ZrNiAs in P-6m2
functional: r2SCAN meta-GGA
unscreened plasma energy of free electrons: 4.19 eV
least unscreened plasma energy over polarisations: 4.02 eV
lowest plasmon: 17.45 eV
sunlight absorbed by an opaque piece: 52 %
daylight through a 10 nm film: 28 %
width of hyperbolic range: 0.00 eV

GeAs2Te4 in Pnma
functional: r2SCAN+rVV10
distance to the next valence band: 0.02 eV

SrLaAlTiO6 in R3, rhombohedral
functional: HSE06 hybrid DFT
calculated band gap: 4.62 eV

ordered Mg0.5Zn1.5PtSi in P3m1, trigonal
functional: r2SCAN meta-GGA
mean Bader basin volume (Mg): 5.5 Å³
mean Bader basin volume (Pt): 24.2 Å³
mean Bader basin volume (Zn): 13.2 Å³
mean Bader basin volume (Si): 14.8 Å³

ordered Ba1.5Sr0.5YSbO6 in R3, rhombohedral, electron transport
functional: r2SCAN + spin-orbit coupling
Seebeck coefficient at 300 K (doping 1e+18 per cm³): -390 μV/K
Seebeck coefficient at 300 K (doping 1e+19 per cm³): -202 μV/K
Seebeck coefficient at 300 K (doping 1e+20 per cm³): -88 μV/K
Seebeck coefficient at 300 K (doping 1e+21 per cm³): -43 μV/K

ZnIn4P4S in R3m, rhombohedral
functional: r2SCAN+rVV10
volume: 24.4 Å³/atom

TiPd5Cu2 in I4/mmm, tetragonal
functional: PET-MAD-S 1.6 (machine-learned potential)
shear modulus (Hill average): 67.42 GPa
Young's modulus (Hill average): 175.8 GPa
elastic constant C11: 218.0 GPa
elastic constant C12: 105.0 GPa
elastic constant C13: 124.4 GPa
elastic constant C33: 200.2 GPa

AgSe2O5 in C2/c, -1.5% biaxial strain in the (001) plane
functional: SevenNet-l3i5+D3(BJ) (machine-learned potential)
volume: 15.4 Å³/atom

ScAgIn in P-6m2, hexagonal
functional: r2SCAN meta-GGA
net magnetic moment: 0.13 μB/atom

NaPSe2 in R-3m, rhombohedral
functional: DFT (PBEsol)
bulk modulus: 48 GPa

ordered ZnS0.5Se0.25Te0.25 in P3m1, trigonal, -1% uniaxial deformation along [0001]
functional: rev-vdW-DF2
calculated band gap: 0.21 eV

RhPd3Cu2 in P4/mmm
functional: r2SCAN meta-GGA
mean interband ε2 from 800 to 2500 nm: 55

MnZn2Al6 in P-62c, hexagonal
functional: r2SCAN meta-GGA
net magnetic moment: 0.28 μB/atom

Nb3B2 in P4/mbm, tetragonal
functional: LAK
density of states within about 0.2 eV of the Fermi level: 0.246 states/eV per atom

Mg3Ga11 in Immm, orthorhombic
functional: r2SCAN meta-GGA
interband ε2 (0.5 eV): 162
interband ε2 (0.75 eV): 88
interband ε2 (1 eV): 63
interband ε2 (1.25 eV): 64
interband ε2 (1.5 eV): 62
interband ε2 (2 eV): 36

MgMnTeO6 in P-31c, trigonal, 300 K
functional: r2SCAN+U
frequency below which heat is carried (50%): 94 cm-1
frequency below which heat is carried (90%): 187 cm-1

Sr2LaBiO6 in R-3, rhombohedral, electron transport
functional: HSE06 + spin-orbit coupling
Seebeck coefficient at 300 K (doping 1e+18 per cm³): -532 μV/K
Seebeck coefficient at 300 K (doping 1e+19 per cm³): -336 μV/K
Seebeck coefficient at 300 K (doping 1e+20 per cm³): -154 μV/K
Seebeck coefficient at 300 K (doping 1e+21 per cm³): -49 μV/K

D023 zirconium trialuminide
functional: the RPA on formation and cohesion (on r2SCAN's orbitals)
remark: from hcp Zr
formation energy by the RPA: -0.52 eV per atom
measured: formation enthalpy = -206 kJ/mol, or -0.535 eV per atom (at 298 K, by solution calorimetry)

Ba4Nb2WO12 in R3m, rhombohedral, valence-band holes
functional: HSE06 + spin-orbit coupling
remark: The holes are so heavy that they may hop rather than move in bands, which the calculation assumes
Seebeck coefficient at 900 K (doping 1e+18 per cm³): 854 μV/K
Seebeck coefficient at 900 K (doping 1e+19 per cm³): 656 μV/K
Seebeck coefficient at 900 K (doping 1e+20 per cm³): 457 μV/K
Seebeck coefficient at 900 K (doping 1e+21 per cm³): 256 μV/K

Sn3Te2Cl2 in C2/m, monoclinic
functional: r2SCAN+rVV10
nearest neighbours (Sn–Cl): 2.82 Å
nearest neighbours (Sn–Te): 2.94 Å

HfCu2Zn2 in Pmmn
functional: r2SCAN meta-GGA
formation energy: -0.14 eV/atom

CaCuN in P42/mmc, tetragonal, calcium vacancy (VCa), under the most favorable growth conditions for the defect
functional: r2SCAN with HSE06 band edges
remark: further charges may be stable
formation energy with Fermi level in mid gap: 4.12 eV

ScVTe2O8 in P21/c, monoclinic
functional: r2SCAN+rVV10
calculated layer band gap: 3.58 eV
calculated layer least direct gap: 3.59 eV
calculated layer band gap with spin-orbit coupling: 3.57 eV

Rb2KAlF6 in P-3m1, trigonal
functional: r2SCAN meta-GGA
formation energy: -3.38 eV/atom